compound; space group; case; observed; functional; remark; result
TiBaSe₃; Pm3̄m; -; -; DFT-r2SCAN; -; bulk modulus B_0 66 GPa
Al₇Mg₁₂Sr₂; P3̄; -; -; DFT-r2SCAN; -; "average Bader volume of Sr 20.3 Å³; average Bader volume of Mg 8.9 Å³; average Bader volume of Al 46.4 Å³"
h-BN; P6₃/mmc; N_B center; -; PBE0; N_B(+2) may not be converged; E(1+/2+) - E_VBM 0.58 eV
KSbNO₃F₃; Pbca; -; -; DFT-r2SCAN; -; "principal component of the electric field gradient at the potassium site 0.79 ×10²¹ V/m²; potassium electric field gradient (EFG) asymmetry parameter 0.99; modulus of the potassium nuclear quadrupole coupling e²Qq/h 1.15 MHz; highest K NQR frequency 0.662 MHz; principal component of the electric field gradient at the antimony site -34.7 ×10²¹ V/m²; antimony electric field gradient (EFG) asymmetry parameter 0.02"
Si₀.₇Hf₀.₃O₂ deposited on single-layer WSe₂; -; -; -; DFT-r2SCAN; "a learned potential made the glass; this method failed its lab check"; "density of the dielectric 3.711 g cm⁻³; optical permittivity of the dielectric 2.463"
Na₃B₇O₁₂; P1̄; -; -; DFT-r2SCAN; -; "m*_DOS (electrons) 0.66 m0; effective density of states for electrons at T = 300 K 1.3e+19 cm⁻³; spacing of the two lowest CBs 1.52 eV; hole mass 12 m0; effective hole mass for density of states calculations 12 m0; effective density of states for holes at T = 300 K 9.8e+20 cm⁻³"
trirutile Al₂TeO₆; -; temperature: 300, grain: 20; -; DFT-r2SCAN; -; "κ_L along the highest-κ direction at 300 K (r2SCAN, BTE) 36.09 W m-1 K-1; isotropic average of the lattice thermal conductivity tensor at 300 K without isotopic disorder (phonon Boltzmann equation, r2SCAN meta-GGA) 33.90 W m-1 K-1; four-phonon contribution to the total scattering rate of heat-carrying phonons at 300 K (BTE, r2SCAN) 1.8 %; thermal-conductivity-weighted median phonon mean free path at 300 K from r2SCAN BTE calculations 97.4 nm; lattice thermal conductivity along the a axis at 300 K from the Boltzmann transport equation with r2SCAN 31.03 W m-1 K-1; b-axis lattice thermal conductivity at 300 K from the Boltzmann transport equation with r2SCAN 31.03 W m-1 K-1"
BaHf₀.₇₅Ti₀.₂₅O₃/Ba₀.₅Pb₀.₅SnO₃ heterojunction on Ba₀.₅Pb₀.₅SnO₃(001); -; -; -; a dielectric-dependent hybrid + SOC; -; "valence band lineup (BaHf₀.₇₅Ti₀.₂₅O₃ measured from Ba₀.₅Pb₀.₅SnO₃) -0.030 eV; calculated band gap E_g of BaHf₀.₇₅Ti₀.₂₅O₃ 4.458 eV; calculated band gap E_g of Ba₀.₅Pb₀.₅SnO₃ 3.025 eV"
GaAuAg₂F₆; C2/m; -; -; r2SCAN shifted to the HSE06 gap; -; "long-wavelength limit of the optical refractive index n_∞ 1.87; optical permittivity ε_opt 3.50; refractive index at 589 nm 1.95; optical anisotropy Δn in the long-wavelength limit 0.244; 589 nm birefringence 0.332; Abbe number 13"
Sr2AgCu; R3m; -; -; DFT-PBEsol; -; average volume per atom 32.6 Å³/atom
GaAgLa₂; Fm3̄m; -; -; DFT-r2SCAN; -; "density ρ 6.860 g cm⁻³; mean nearest-neighbor separation 3.296 Å; lattice parameter along the a axis 7.611 Å; average Ga-site bond length (8 nearest neighbors) 3.296 Å"
Ni₉NdSi₂; I4₁/amd; -; -; DFT-r2SCAN; -; "real permittivity ε′ at 633 nm -11; ε_2 at 633 nm 24"
D023 MnPd3; I4/mmm; -; volume = 14.83 Å³/atom (diffraction); DFT-r2SCAN; -; average volume per atom 14.9 Å³/atom
PbH₃Cl; Cmc2₁; -; -; HSE06+BSE; -; "binding energy E_b of the lowest-energy direct exciton 0.558 eV; lowest bright exciton energy 4.487 eV; refractive index at 589 nm including excitonic effects 2.047"
4H-SnSe2; P63mc; holes; -; r2SCAN + SOC; The undoped crystal's own electrons and holes change the coefficient by 10 μV/K or more up to 10¹⁸ per cm³ at 600 K and up to 10¹⁹ at 900 K, and the second set's often at heavier doping and lower temperature too. Those values, of which some even have their sign reversed, hang on the gap, and on giving electrons and holes the same relaxation time. r2SCAN usually makes a gap too narrow. HSE06 gives these bands a gap of 1.03 eV; "maximum PF/τ at 300 K 14 ×10¹⁰ W/(m K² s); maximum PF/τ at 900 K 58 ×10¹⁰ W/(m K² s)"
ordered ZrIn₀.₅Al₀.₅; P4/mmm; -; -; DFT-PBEsol; -; heat of formation -0.44 eV atom⁻¹
RbK2Zn2F7; I4/mmm; -; -; DFT-r2SCAN; -; electron effective mass m* 0.51 m0
CdZn2Se3; Cc; electrons; -; r2SCAN + SOC; -; "Seebeck coefficient S at T = 300 K and doping concentration 1e+18 cm⁻³ -224 uV/K; Seebeck coefficient S at T = 300 K and doping concentration 1e+19 cm⁻³ -77 uV/K; Seebeck coefficient S at T = 300 K and doping concentration 1e+20 cm⁻³ -21 uV/K"
Ac₂AsSe; R3̄m; -; -; DFT-r2SCAN; -; bulk modulus B_0 65 GPa
GaAlIn₂S₆; P1; -; -; DFT-r2SCAN; -; electron effective mass m* 0.28 m0
SmMnSe₂O₆Cl; P1̄; -; -; r2SCAN+U; -; "principal component of the electric field gradient at the manganese site 3.77 ×10²¹ V/m²; manganese electric field gradient (EFG) asymmetry parameter 0.87; modulus of the manganese nuclear quadrupole coupling e²Qq/h 30.1 MHz; highest Mn NQR frequency 8.12 MHz; principal component of the electric field gradient at the chlorine site -1.95 ×10²¹ V/m²; chlorine electric field gradient (EFG) asymmetry parameter 0.57"
SnAlMg₁₄; Amm2; Al_Mg⁰ center (site 2 of 7), 32-atom cell, chemical potentials of the pure elements; -; r2SCAN-L; doubtful: it includes the strain energy of another functional's geometry; energy of formation 0.20 eV
wurtzite AlN; P63mc; O on N's site next to a vacancy of N; -; DFT-HSE06; -; "magnetic moment (q = +2) 0 μB; magnetic moment (q = +1) 1 μB; magnetic moment (q = 0) 0 μB; magnetic moment (q = -1) 1 μB; magnetic moment (q = -2) 0 μB"
SrFeRuGe2; I-4m2; -; -; r2SCAN + SOC; -; "magnetocrystalline anisotropy coefficient 0.48 MJ/m³; magnetic anisotropy ΔE 0.28 meV per magnetic atom; μ₀H_a 4.1 T; magnetic hardness parameter 2.61; theoretical maximum energy product 18 kJ/m³; spin magnetization μ₀M 0.30 T"